## orpiment (arsenious sulfide) (P2_1/c, monoclinic), Cl atom occupying a S lattice site (ClS), 4e site, x = 0.06, y = 0.71, z = 0.12, in the growth limit that most favours the defect
r2SCAN+rVV10 with HSE06 band edges results
formation energy with Fermi level at valence band top (charge +1): -0.39 eV
formation energy with Fermi level at valence band top (charge 0): 1.05 eV
formation energy with Fermi level at valence band top (charge -1): 3.21 eV

## monoclinic NdMoBO6 (P2_1/c, monoclinic)
r2SCAN+D4 results
volume: 12.3 Å³/atom
experimental value: volume = 12.36 Å³/atom (292 K, diffraction)

## tetragonal Ir2CrGa (P4/mmm, tetragonal)
r2SCAN results
states at Fermi level with spin-orbit coupling: 0.33 per eV per atom

## orthorhombic BaAg (Pnma, orthorhombic)
r2SCAN results
resistivity rise at 300 K: 0.34 % per K
resistivity at 77 K: 12 μΩ cm
resistivity of 8nm wire along best of three axes at 300 K: 65 μΩ cm
current weighted mean free path at 300 K: 6.0 nm
Drude lifetime at 300 K: 14 fs
electronic thermal conductivity by Wiedemann Franz at 300 K: 14 W/(m K)